First-principles data

As measured, B2O3 (P3121) has a volume of 9.05 Å³/atom (diffraction). When β-boron trioxide (Cmc21) is calculated with r2SCAN, the volume is 7.5 Å³ per atom.

We ran r²SCAN+rVV10 on Y8InS4 (I4/m) and found that its In-site V_zz is 2.66 ×10²¹ V/m², its EFG asymmetry parameter η at the In site is 0.00, its magnitude of C_Q(In) is 49.6 MHz, its highest NQR transition frequency for In is 8.26 MHz, its S-site V_zz is 0.78 ×10²¹ V/m² and its EFG asymmetry parameter η at the S site is 0.00.

We ran r2SCAN on SrAlN (P4/nmm) and found that its computed band gap is 0.00 eV.

We ran PBEsol+SOC on Ni substituting for Cu in CuCNS (P63mc) (1 in 8) and found that its total magnetic moment per cell is 0.923 μB, its largest atomic spin magnetic moment is 0.554 μB and its largest magnitude of the atomic orbital moment μ_L is 0.110 μB.

We ran r²SCAN + spin-orbit coupling on electrons in La2Ti2O7 (Cmc21) and found that its S (900 K, doping 1e+18 cm⁻³) is -749 μV/K, its S (900 K, doping 1e+19 cm⁻³) is -550 μV/K, its S (900 K, doping 1e+20 cm⁻³) is -354 μV/K and its S (900 K, doping 1e+21 cm⁻³) is -167 μV/K.

We ran r2SCAN on Ca2Tl2N (P-3m1) and found that its interband contribution to ε_2 at 0.5 eV is 17, its interband contribution to ε_2 at 0.75 eV is 16, its interband contribution to ε_2 at 1 eV is 16, its interband contribution to ε_2 at 1.25 eV is 14, its interband contribution to ε_2 at 1.5 eV is 20 and its interband contribution to ε_2 at 2 eV is 12.

We ran PBEsol on Ca4H3F5 (P-43m) and found that its static dielectric constant is 8.4.

When Na3In2(PO4)3 (C2/c) is calculated with HSE06, the high-frequency dielectric constant is 2.68, the index of refraction (n) is 1.64, the birefringence Δn is 0.021, the R (below E_g) is 0.058 and the electronic polarisability is 20.6 Å³ per formula unit.

We ran r²SCAN with HSE06 band edges on indium-site praseodymium in Mg2InPN4 (Pmn21) (μ_i fixed by the host's decomposition phases) and found that its formation energy (charge +1, Fermi level at VBM) is 0.38 eV and its formation energy (charge 0, Fermi level at VBM) is 0.48 eV.

When Cs5I4Cl (Immm) is calculated with r²SCAN shifted to the HSE06 gap + spin-orbit coupling, the photon energy at which the direct absorption coefficient reaches 1 μm⁻¹ is 4.74 eV, the computed absorption edge offset above E_g is 0.07 eV, the photon energy at which the direct absorption coefficient reaches 10 μm⁻¹ is 5.31 eV, the α_dir(589 nm) is 0.00 per μm and the ideal solar cell efficiency for a 0.5 μm thick absorber with direct absorption only is 0.0 %.

We ran r2SCAN on Fe10GaB3 (Fm-3m) and found that its magnetic polarization J is 1.82 T and its spin polarization ratio at the Fermi level is -26 %.

We ran r²SCAN+rVV10 shifted to the HSE06 gap on SrAuScTe3 (Cmcm) and found that its refractive index at 589 nm for light polarized along a is 3.73, its refractive index at 589 nm for light polarized along b is 3.73 and its refractive index along the c axis at 589 nm is 4.54.

We ran r²SCAN+rVV10 on Ba2NiSb2 (C2/m) and found that its DOS at the Fermi level is 0.60 per eV per atom.

When Na3Sr3SbP2 (P-62m) is calculated with HSE06, the computed smallest valence-to-conduction band separation at the same k-point is 1.56 eV, the computed E_g^SOC is 1.50 eV and the computed direct band gap with SOC is 1.50 eV.

When a (1 -1 1) slab of angelellite (Fe4O3(AsO4)2) (P-1) (O-terminated, with FeO beneath) is calculated with r²SCAN+U, the vertical relaxation of surface oxygen (negative towards the centre of the slab) is 0.04 Å.

We ran r2SCAN on a (2 1 0) slab of W3Ge (Pm-3n) and found that its surface energy σ is 2.62 J m⁻².

We ran r²SCAN+rVV10 on a film of Cmcm SrSn(001) on C2/m As2Te3(100) and found that its minimum interfacial distance is 2.66 Å and its interfacial dipole is -0.94 eV.

When Zr2TiC3 (P-3m1) is calculated with HSE06, the computed band gap is 0.00 eV.

When Tm2OS2 (P21/c) is calculated with r2SCAN, the G-modulus is 50.6 GPa, the Young's modulus is 131 GPa, the negative ratio of transverse to axial strain is 0.29, the calculated density is 7.57 g/cm³, the bulk modulus is 103 GPa and the universal anisotropy is 0.25.

When NaGdSe2 (R-3m) is calculated with r²SCAN+rVV10, the total magnetic moment per atom is 0.00 Bohr magnetons per atom.

In experiments on NaBr (Fm-3m), the zone-centre LO phonon is 207 cm⁻¹. We ran r2SCAN on B1 sodium bromide and found that its highest zone-centre mode frequency (LO/TO splitting included) is 207 cm-1 and its LO(Γ) frequency is 207 cm-1.

When Sr2ZnGe2O7 (P-421m) is calculated with r2SCAN, the largest component of the Pockels tensor is 0.84 pm/V, the (n³r)_max is 4.49 pm/V and the max. EO figure of merit n³r/ε_r (ε_r parallel to the field) is 0.44 pm/V.

When Tl2Ti2O7 (P212121) (gap: G0W0, wavelength: 248, period: 100, width: 30, height: 150) is calculated with r²SCAN with the gap of G₀W₀@r²SCAN, with independent particles, the thin-film refractive index (n) at λ = 248 nm is 2.61 and the k_film(248 nm) is 1.61.

When Sn2TeS (P21/m) is calculated with r2SCAN, the calculated density is 5.66 g/cm³, the energy relative to the most stable decomposition products is 40 meV per atom and the cohesive energy E_c is 3.27 eV atom⁻¹.

When a film with its surfaces parallel to the (10-10) planes of Mg3La3PdIn2 (thickness: approx. 13 Å, indexing: ordered cell, substitution: Ga for outermost In) is calculated with HSE06, the computed band gap is 0.00 eV.

We ran r²SCAN+rVV10 on amorphous silicon calcium oxynitride (Si0.89Ca0.11O1.216N0.45) (remark: a learned potential made the glass; this method failed its lab check; its conductivities tend to be low) and found that its Allen–Feldman (AF) thermal conductivity at room temperature is 0.952 W/(m K) and its thermal diffusivity α at room temperature is 0.517 mm²/s.

We ran r2SCAN on V2WMn3 (P4/mmm) and found that its total magnetic moment per atom is 0.34 Bohr magnetons per atom.

We ran r²SCAN+rVV10 on Ga5P3Te3 (Pmm2) (at T = 600 K) and found that its single-grain lattice thermal conductivity κ_l (a axis, 100 nm grain) is 4.2 W/(m K), its b-axis κ_ph within one 100 nm crystallite is 1.6 W/(m K) and its intragrain lattice thermal conductivity along c for a grain size of 100 nm is 1.8 W/(m K).

When TaSi2 on CdSe(0001) is calculated with r²SCAN with HSE06 band edges (remark: this method failed a lab check: a barrier's change between two contacts on one III–V crystal; this method failed a lab check: a barrier's change between two nitrides or other such compounds on Si or Ge), the barrier height Φ_Bn is -0.22 eV and the barrier height Φ_Bp is 1.63 eV.

We ran r2SCAN on HfTiIrCu (F-43m) and found that its interband contribution to ε_2 at 0.5 eV is 76, its interband contribution to ε_2 at 0.75 eV is 49, its interband contribution to ε_2 at 1 eV is 36, its interband contribution to ε_2 at 1.25 eV is 38, its interband contribution to ε_2 at 1.5 eV is 22 and its interband contribution to ε_2 at 2 eV is 11.

In experiments on TiCo2Sn (Fm-3m), a = 6.072 Å (295 K, X-ray powder diffraction) and the density is 8.49 g/cm³ (AlCu2Mn type, X-ray density). We ran PBEsol on Heusler TiCo2Sn (Fm-3m) and found that its lattice parameter along the a axis is 6.007 Å, its calculated density is 8.715 g/cm³, its nearest-neighbor distance averaged over all atoms is 2.601 Å and its separation of the closest pair of atoms is 2.601 Å.

When La2AgSi3 (Fmmm) is calculated with r2SCAN, the La 5d partial density of states at the Fermi level per eV per La atom is 0.53, the La 4f partial density of states at the Fermi level per eV per La atom is 0.045, the Ag 4d partial density of states at the Fermi level per eV per Ag atom is 0.042 and the Si 3p partial density of states at the Fermi level per eV per Si atom is 0.087.